Simulation summary

cubic Laves phase CaRh2 by GGA-PBEsol => logarithmically averaged phonon energy ħω_log 11.5 meV, intrinsic London penetration depth 71 nm, coherence length ξ of the defect-free superconductor 8 nm, superconducting gap variation over the Fermi surface 16 %, λ × mean-squared phonon energy 261 meV²
ZrSb (zirconium antimonide) [P6_3/mmc, hexagonal] by GGA-PBE => computed bandgap energy 0.00 eV
LaZnAs (lanthanum zinc arsenide) [P6_3/mmc, hexagonal] by GGA-PBE => formation enthalpy -0.83 eV per atom
SrCuGe3 [I4mm] by GGA-PBEsol => volume 19.5 Å3/atom
LiBGeO4 [I-4, tetragonal], +1.6% (001) biaxial strain, out-of-plane dimension fixed by r2SCAN+rVV10 (remark: doubtful) => mh* (harmonic average over directions) 4.502 m₀
rock salt hafnium(IV) carbide [Fm-3m, cubic] by GGA-PBEsol => volume 12.2 Å3/atom
CdHgZn2S4 (cadmium mercury zinc sulfide) [P3m1, trigonal], at 8 GPa by GGA-PBE (remark: without LO-TO splitting) => highest-frequency Γ mode without LO–TO splitting 371 cm⁻¹
Ba3Nb6Si4O26 [P-62m] by r2SCAN with independent particles and HSE06's gap => ε∞ (IPA) 4.02, reciprocal dispersive power 22.2, polarization anisotropy of the absorption onset 0.33 eV, optical absorption coefficient α at 589 nm 0.00 per μm
potassium iodide [Fm-3m, cubic], at 1 GPa by GGA-PBEsol => Poisson's ratio from the Hill-averaged bulk and shear moduli 0.320, longitudinal acoustic velocity (polycrystalline average) 2.769 km/s, vt (polycrystal) 1.425 km/s, θD from the mean sound velocity 138.6 K; vs expt.: KI (Fm-3m) at ambient pressure: Poisson's ratio = 0.29 (polycrystal, 298 K), longitudinal speed of sound = 2.62 km/s (at 298 K); KI (rock salt, Fm-3m) at ambient pressure: transverse speed of sound = 1.382 km/s (single crystal, 295 K, Hill average of single-crystal constants, ultrasonic pulse); KI (rocksalt, Fm-3m) at ambient pressure: Debye temperature = 132 K (calorimetric, low-temperature limit)
Zn(NO3)2 [R3] by r2SCAN+rVV10 => magnetic moment per atom 0.00 μB/atom
Fe2UO6 [P42/mnm] by r²SCAN => largest atom-resolved magnetic moment 3.83 Bohr magnetons, magnetic polarization J 0.00 T, energy by which FM order is favored over the best competing order -183 meV per magnetic atom
In3GaSb4 (indium gallium antimonide) [P-43m, cubic] by r2SCANh (remark: doubtful: it includes the strain energy of another functional's geometry) => alloy formation enthalpy from the F-43m parent compounds GaSb and InSb 11.85 meV atom⁻¹
RbAgS (rubidium silver sulfide) [P4/nmm, tetragonal] by r²SCAN => magnetic moment per atom 0.00 μB/atom
Y-Fe-Co compound YFe2Co [R-3m, rhombohedral] by r²SCAN => mass per unit volume 6.96 g/cm³, formation energy ΔEcp relative to the most competing phases 56 meV atom⁻¹, cohesive energy 4.61 eV per atom, total DOS at the Fermi energy 0.46 per eV per atom
hcp elemental magnesium, (0001) in-plane biaxial strain of +3% by MEAM (force field) => total energy per atom referenced to zero strain 8.788 meV atom⁻¹, ⟨σ∥⟩ (tension positive) 1.889 GPa
BaPb2F6 (barium lead fluoride) [Pnma, orthorhombic] by PBE0 => computed Eg (direct) 6.69 eV, computed E_gap with SO coupling 6.07 eV, mass per unit volume 7.19 g/cm³, formation energy ΔEcp relative to the most competing phases 29 meV atom⁻¹
Ba3La2Co3Te4 [R-3m] by r²SCAN => largest atom-resolved magnetic moment 1.55 Bohr magnetons, magnetic polarization J 0.08 T, modulus of the electron spin polarization P(EF) 80 %, energy by which FM order is favored over the best competing order 0.0 meV per magnetic atom
antifluorite dilithium telluride by GW (G0W0 from PBE) => computed bandgap energy 3.62 eV
aluminium [Fm-3m, cubic] by GGA-PBEsol => near-Fermi-level density of states (DOS, window half-width ≈ 0.2 eV) 0.407 states/eV per atom, average Fermi velocity 14.27 10⁵ m/s, intraband plasma frequency ωp (isotropic average) 12.42 eV, ρ × λ (directional average) 5.042 10⁻¹⁶ Ω m²; vs expt.: plasma energy = 14.98 eV, product of resistivity and mean free path = 7.6 10⁻¹⁶ Ω m² (single crystal, by Fuchs' model, residual resistivity against thickness)
PbHfF6 (lead hafnium fluoride) [Cmme, orthorhombic] by r²SCAN => mass per unit volume 7.42 g/cm³, formation energy ΔEcp relative to the most competing phases -20 meV atom⁻¹, cohesive energy 5.35 eV per atom
Zr-Ni compound Zr2Ni [I4/mcm, tetragonal] by LDA => near-Fermi-level density of states (DOS, window half-width ≈ 0.2 eV) 0.997 states/eV per atom
Cs3Hg2F7 (cesium mercury fluoride) [I4/mmm, tetragonal] by DD-r2SCANH with spin-orbit coupling => computed bandgap energy 5.25 eV
thortveitite-type thulium pyrosilicate by r²SCAN => mass per unit volume 6.08 g/cm³, formation energy ΔEcp relative to the most competing phases -27 meV atom⁻¹; vs expt.: density = 5.91 g/cm³ (type C (monoclinic), powder, X-ray density)
sodium cobalt oxide [I-42d, tetragonal] by r2SCAN+U => mass per unit volume 3.56 g/cm³, formation energy ΔEcp relative to the most competing phases 145 meV atom⁻¹